{"compound": "tetragonal yttrium oxyiodide", "space_group": "P4/nmm", "method": "HSE06+D3(BJ)", "calculated lowest direct bandgap [eV]": 4.659}
{"compound": "tetragonal Sr4PBiS", "space_group": "I4mm", "method": "revTPSS", "calculated lowest direct bandgap [eV]": 0.581}
{"compound": "ScTaS4", "space_group": "P2/m", "method": "HSE06+D3(BJ)", "calculated lowest direct bandgap [eV]": 0.564, "Hill shear modulus [GPa]": 36.34, "Hill-averaged Young's modulus [GPa]": 86.83, "ν (Hill average)": 0.195}
{"compound": "orthorhombic CsHO(100) surface", "space_group": "Pnma", "system": "8.8-Å-thick slab", "method": "HSE", "calculated lowest direct bandgap [eV]": 3.986}
{"compound": "hexagonal La2O3", "space_group": "P-3m1", "system": "+1.5% uniaxial strain along [11-20]", "method": "DD-RSH-CAM", "calculated lowest direct bandgap [eV]": 6.623, "measured": "La2O3 (C-form, Ia-3): optical gap = 5.6 eV (film, onset of strong absorption, UV absorption edge)"}
{"compound": "tetragonal Cs4InF5", "space_group": "I4", "method": "HSE", "calculated lowest direct bandgap [eV]": 4.877, "directional harmonic mean hole mass ⟨1/m_h*⟩⁻¹ [m_0]": 2.539}
{"compound": "Cd4SSe2Te", "space_group": "R3m", "method": "r²SCAN", "calculated lowest direct bandgap [eV]": 0.420}
{"compound": "monoclinic PbGe3Si14C2", "space_group": "Pm", "method": "HSE", "calculated lowest direct bandgap [eV]": 0.341}
{"compound": "K2H2S", "space_group": "C2/c", "method": "B1WC", "calculated lowest direct bandgap [eV]": 4.988}
{"compound": "trigonal Pb2BeCd3Se6", "space_group": "P3m1", "method": "B3LYP", "calculated lowest direct bandgap [eV]": 2.007}
{"compound": "rhombohedral CdIn2GeO6", "space_group": "R-3", "system": "in the CdIn2SiO6 lattice", "method": "PBEsol+D3", "calculated lowest direct bandgap [eV]": 1.130}
{"compound": "monoclinic CuInBr4", "space_group": "C2/m", "system": "biaxially strained by +2.4% in the (100) plane, cell otherwise fixed", "method": "r2SCAN+D3(BJ)", "calculated lowest direct bandgap [eV]": 0.701}
{"compound": "Ag2AlGaS4", "space_group": "I-4", "method": "r²SCAN", "calculated lowest direct bandgap [eV]": 2.043}
{"compound": "trigonal SrPbTeO6", "space_group": "P312", "system": "shear strain of +1.5% between the [0001] and [11-20] directions", "method": "GGA-PBEsol", "calculated lowest direct bandgap [eV]": 1.945}
{"compound": "zinc blende ZnSe", "space_group": "F-43m", "system": "uniaxially strained by -0.5% along [110]", "method": "r²SCAN", "calculated lowest direct bandgap [eV]": 1.860, "measured": "unstrained ZnSe (F-43m): band gap = 2.8 eV (bulk)"}
{"compound": "orthorhombic BaSrPb4O6", "space_group": "Amm2", "method": "rSCAN", "calculated lowest direct bandgap [eV]": 1.798}
{"compound": "monoclinic Au2HgCl2Br2", "space_group": "C2", "method": "MVS", "calculated lowest direct bandgap [eV]": 2.666}
{"compound": "C10H8As3O6Ta", "space_group": "C2", "method": "HSE06+D3", "calculated lowest direct bandgap [eV]": 2.766}
{"compound": "orthorhombic magnesium molybdate", "space_group": "Cmcm", "method": "TASK", "calculated lowest direct bandgap [eV]": 4.724, "measured": "MgMoO4 (C2/m): optical gap = 4.97 eV (the energy at which the edge's Urbach tails converge, from 100 to 500 K, by optical absorption, on a single crystal)"}
{"compound": "Cs2AgBiBr6", "space_group": "Fm-3m", "method": "HSE", "calculated lowest direct bandgap [eV]": 3.238, "measured": "Cs2AgBiBr6 (Fm-3m): smallest direct gap = 2.5 eV (film, optical absorption)"}
{"compound": "rhombohedral germanium carbide", "space_group": "R3m", "method": "DSH", "calculated lowest direct bandgap [eV]": 4.476}
{"compound": "orthorhombic Mg3CdO4", "space_group": "Cmmm", "system": "at 15 GPa", "method": "r²SCAN", "calculated lowest direct bandgap [eV]": 3.800}
{"compound": "kesterite copper zinc germanium sulfide", "system": "+3% (100) biaxial strain", "method": "HSE", "calculated lowest direct bandgap [eV]": 1.850, "E(ε) − E(0) [meV per atom]": 9.989, "half-trace of the in-plane stress tensor (compression negative) [GPa]": 2.746, "measured": "unstrained Cu2ZnGeS4 (I-4): band gap = 2.11 eV (10 K, optical transmission)"}
{"compound": "Rb2TiBrCl5", "space_group": "I4mm", "system": "+1.5% uniaxial strain along [110]", "method": "AM05", "calculated lowest direct bandgap [eV]": 1.865}